Computed values

Crystal & Space group & System & Method & Remark & Result & experiment \\
\hline
Ti3ON3 & I-43m & - & DFT-r2SCAN & - & ρλ 35.7 10⁻¹⁶ Ω m²; ρλ figure of merit along the optimum axis 35.7 10⁻¹⁶ Ω m²; resistivity–mean free path product along the least favorable axis 35.7 10⁻¹⁶ Ω m²; current spin polarisation (positive for majority spin) 0.00 % & - \\
Cu2InGaTe2Se2 & C2 & - & r²SCAN + SOC & - & VB split-off energy 0.34 eV; valence-band spin splitting 0.00 meV; spin-splitting coefficient αVB 0.33 eV Å; spin splitting ΔCB 0.00 meV; conduction-band spin-splitting coefficient α 0.45 eV Å & - \\
Pt3GaO8 & R-3m & neutral gallium-on-platinum antisite defect, 24-atom cell, from the pure elements & rVV10 & - & defect formation enthalpy ΔHf -2.14 eV & - \\
WMoO6 & R3m & +1% uniaxial strain along [0001] & PET-MAD-S 1.6 (machine-learned potential) & - & softest optical mode frequency at q = 0 (negative if unstable) -57.18 cm⁻¹ & - \\
YPSe4 & P-1 & n-type carriers & HSE06 + SOC & - & maximum PF/τ at room temperature 7.6 ×10¹⁰ W/(m K² s); maximum PF/τ at 600 K 17 ×10¹⁰ W/(m K² s); maximum PF/τ at 900 K 26 ×10¹⁰ W/(m K² s) & - \\
BaYAgSe3 & Cmcm & barium-on-silver antisite defect, in the growth that favours it most & r²SCAN+rVV10 with HSE06 band edges & - & charge-state +1 formation energy (EF at the VB maximum) 3.30 eV; charge-state 0 formation energy (EF at the VB maximum) 5.34 eV & - \\
La8PtIn2 & C2/m & - & DFT-r2SCAN & - & lightness (L*) 83; CIELAB a* 1; b* value -1; chroma in the CIE L*a*b* colour space 1 & - \\
CrNiAs2 & Pnnm & - & DFT-r2SCAN & - & Fermi-level DOS projected onto Cr 3d orbitals (per eV per Cr atom) 0.47; Fermi-level DOS projected onto Ni 3d orbitals (per eV per Ni atom) 0.63; Fermi-level DOS projected onto As 4s orbitals (per eV per As atom) 0.032; Fermi-level DOS projected onto As 4p orbitals (per eV per As atom) 0.32 & - \\
α-BaZn2As2 & Pnma & - & vdW-DF3-opt2 & - & calculated band gap 0.23 eV & BaZn2As2 (tetragonal ThCr2Si2-type (beta), I4/mmm): band gap = 0.23 eV (ceramic, four-probe dc conductivity) \\
Ba3Sc4O9 & R-3m & n-type carriers & HSE06 + SOC & - & maximum PF/τ at room temperature 17 ×10¹⁰ W/(m K² s); maximum PF/τ at 600 K 25 ×10¹⁰ W/(m K² s); maximum PF/τ at 900 K 28 ×10¹⁰ W/(m K² s) & - \\
BaIrPtGa2 & P4/nmm & neutral gallium vacancy (5-fold site), 30-atom cell & HSEsol & - & near-Fermi-level density of states (DOS, window half-width ≈ 0.4 eV) 0.405 states/eV per atom & - \\
CuAl8 & I4/mmm & - & DFT-r2SCAN & - & modulus of elasticity in shear 43 GPa; E-modulus 113 GPa & - \\
Sr3Pt8Au & R3m & - & DFT-r2SCAN & - & compression modulus 141 GPa & - \\
SrNi(SO4)2 & R-3 & - & r²SCAN+U & - & ΔHf -2.00 eV/atom & - \\
Sr3Au2Al7 & R-3m & - & DFT-r2SCAN & - & bare intraband plasma frequency ħω_p 4.55 eV; lowest of the three principal unscreened plasma energies 3.79 eV; lowest plasmon frequency 12.41 eV; localized surface plasmon resonance quality factor −ε1/ε2 at 633 nm 0.43; absorptance averaged over the solar spectrum in the opaque limit 35 %; visible light transmittance of a 10 nm film 25 % & - \\
CaLa3Al6Th2O18 & C2 & - & DFT-r2SCAN & - & total magnetic moment per atom 0.00 μ_B/atom & - \\
Bi3InSe6 & R3m & hole transport & r²SCAN + SOC & The undoped crystal's own electrons and holes change the coefficient by 10 μV/K or more up to 10¹⁸ per cm³ at 300 K, up to 10¹⁹ at 600 K and up to 10²⁰ at 900 K, and the second set's often at heavier doping and lower temperature too. Those values, of which some even have their sign reversed, hang on the gap, and on giving electrons and holes the same relaxation time. r2SCAN usually makes a gap too narrow. HSE06 gives these bands a gap of 0.29 eV & 300 K Seebeck coefficient when doped to 1e+18 carriers per cubic centimeter 332 μV K⁻¹; 300 K Seebeck coefficient when doped to 1e+19 carriers per cubic centimeter 172 μV K⁻¹; 300 K Seebeck coefficient when doped to 1e+20 carriers per cubic centimeter 68 μV K⁻¹; 300 K Seebeck coefficient when doped to 1e+21 carriers per cubic centimeter 67 μV K⁻¹ & - \\
Be5Zn & F-43m & - & DFT-r2SCAN & - & ρ(300 K) 9.8 uOhm cm & - \\
Ag3In(PO4)2 & C2/m & - & DFT-r2SCAN & has imaginary modes & softest phonon mode frequency (negative if unstable) -74 cm⁻¹; highest phonon frequency ω_max 1148 cm⁻¹; highest zone-centre LO frequency 1148 cm⁻¹ & - \\
LiVS2 & P31m & - & r²SCAN+rVV10 & - & modulus of elasticity in shear 46 GPa; E-modulus 113 GPa & - \\
Na2TlTiBr6 & P1 & - & r²SCAN+U+rVV10 & - & electron DOS mass mde 4.0 m0; conduction-band effective DOS at room temperature 2e+20 cm^-3; energy distance to the next-lowest conduction band with the same spin orientation 0.02 eV; spin splitting between the conduction band edges 0.66 eV; hole effective mass 3.0 m0; hole DOS effective mass 2.1 m0 & - \\
orthorhombic BiNbO4 & - & - & revPBE+D3 & of the electrons alone, at long wavelengths & refr. index 2.46; Δn 0.144 & - \\
MgBe6C2N2 & R-3m & no spin & DFT-r2SCAN & - & volume per atom 7.1 Å³ per atom & - \\
Ni3C & P6322 & +1.5% biaxial strain in the (10-10) plane & r²SCAN+rVV10 & - & near-Fermi-level density of states (DOS, window half-width ≈ 0.2 eV) 0.618 states/eV per atom & - \\